First-principles data

compound  symmetry  case  method  remark  result  expt.
monoclinic AlCoRbCl6  No. 5  -  HSE06  -  calculated bandgap 4.36 eV  -
EuHg3  P63/mmc  -  r2SCAN  -  volume-normalized absorption cross section of a small nanosphere in water (400–700 nm) 24 μm²/μm³; volume-normalized absorption cross section of a small nanosphere in water (700–1350 nm) 4.7 μm²/μm³  -
K-phase YSiO2N  No. 15  C on the N site, 8f lattice site located at 0.04, 0.05, 0.87  r2SCAN with HSE06 band edges  By its imaginary polar vibration the perfect crystal would distort at 0 K, and these numbers are for the undistorted form  FWHM at 300 K of the luminescence from electron capture by a centre of charge 0 0.74 eV  -
cubic NaRb2PBr6  No. 225  -  r2SCAN+rVV10  -  DOS effective mass m_d* of the conduction band 1.1 m0; conduction band effective density of states N_c at 300 K 2.7e+19 cm^-3; energy separation between the two lowest conduction bands 1.15 eV; m_h* 2.0 m0; m_dh* 7.3 m0; 300 K effective density of valence-band states N_V 4.9e+20 cm^-3  -
tetragonal Sr3CaS4  No. 123  -  MGGAC  doubtful  electron effective mass m* 0.43 m0  -
monoclinic InScF4  No. 15  vacant In site  r2SCAN with HSE06 band edges  -  zero-phonon transition energy for electron capture by the q = 0 defect 2.52 eV; relaxation energy E_rel (electron capture, initial charge 0) 1.29 eV; avg. phonon energy (e⁻ capture at q = 0) 38 meV; classical barrier for nonradiative electron capture in the 0 charge state 0.29 eV; PL band maximum ħω_max for radiative capture of a CBM electron in charge state 0 1.23 eV; FWHM at 300 K of the luminescence from electron capture by a centre of charge 0 0.66 eV  -
hexagonal Ir5La  No. 191  -  r2SCAN  -  Im ε_inter at ħω = 0.5 eV 152; Im ε_inter at ħω = 0.75 eV 84; Im ε_inter at ħω = 1 eV 53; Im ε_inter at ħω = 1.25 eV 45; Im ε_inter at ħω = 1.5 eV 35; Im ε_inter at ħω = 2 eV 20  -
FeP2O7  P-1  -  HSE06  -  calculated bandgap 1.96 eV  -
BaRuN3  Pmc21  -  vdW-DF-C09  doubtful: it includes the strain energy of another functional's geometry  E_f -0.53 eV/atom  -
glassy Al-N (50 at.% N, balance Al)  -  electrons trapped by the film itself, site-averaged  HSE06  this method failed its lab check in oxides; a learned potential made the glass  effective on-site correlation energy U at charge -1 -0.22 eV  -
CsAlSn4Ge  I-4m2  -  r2SCAN  -  net magnetization 0.00 Bohr magnetons per atom  -
GdRu2Ge2  I4/mmm  -  r2SCAN  -  shear modulus 67.2 GPa; elastic modulus 174 GPa; Poisson's ratio (μ) 0.30; density ρ 9.41 g/cm^3; K 143 GPa; elastic anisotropy index Aᵁ 0.15  -
monoclinic Y5La3Ge3Se5  No. 8  -  BEEF-vdW  doubtful: it includes the strain energy of another functional's geometry  E_mix (ref. La8Ge3Se5 and Y8Ge3Se5, both R-3m) 36.66 meV/atom  -
tetragonal Al2GaNb  No. 119  -  r2SCAN  -  volume-normalized absorption cross section of a small nanosphere in water (400–700 nm) 6.5 μm²/μm³; volume-normalized absorption cross section of a small nanosphere in water (700–1350 nm) 1.7 μm²/μm³  -
Ba2Au4GaSi3  P-4m2  -  r2SCAN  -  elastic constant C11 131 GPa; elastic constant C12 46.6 GPa; elastic constant C13 65.5 GPa; elastic constant C33 117 GPa; elastic constant C44 51.3 GPa; elastic constant C66 29.3 GPa  -
Ba5Sb8S17  C2/c  -  HSE06  -  calculated minimum direct energy gap 2.41 eV; calculated electronic band gap E_g with SOC included 2.29 eV; calculated minimum direct band gap with spin-orbit coupling 2.34 eV  -
tetragonal LiO  No. 136  under 5 GPa  SCAN  -  calculated smallest valence-to-conduction band gap at the same k-point 4.429 eV  LiO (P63/mmc) at ambient pressure: optical gap = 3.0 eV (powder, 295 K, UV/Vis diffuse reflectance)
trigonal V5S4Se6  No. 156  -3.6% [1-100] uniaxial strain  r2SCAN+D3(BJ)  -  atomic volume 18.2 A^3/atom  -
KAlP2S6  Fdd2  -  HSE06  -  calculated bandgap 3.55 eV  -
orthorhombic NiMo  No. 51  shear strain of +2.25% between the [001] and [100] directions  MVS  -  calculated bandgap 0.00 eV  -
ScMnSb2  P4/nmm  -  r2SCAN  -  average net Bader charge per Sc atom 1.52 e; average net Bader charge per Mn atom 0.46 e; average net Bader charge per Sb atom -0.99 e  -
orthorhombic Sn3Y  No. 63  -  r2SCAN  -  N(E_F) with SOC 0.33 per eV per atom  -
monoclinic CoCr3P4O16  No. 6  -  r2SCAN+U  -  calculated hydrostatic deformation potential of the lowest direct gap (dE/d ln V) -1.99 eV; log-log slope of magnetic moment versus volume 0.05; K 83.6 GPa  -
hexagonal In2Ti6S  No. 189  -  r2SCAN  -  magnitude of the S quadrupole coupling constant 5.92 MHz; highest NQR transition frequency for S 2.96 MHz  -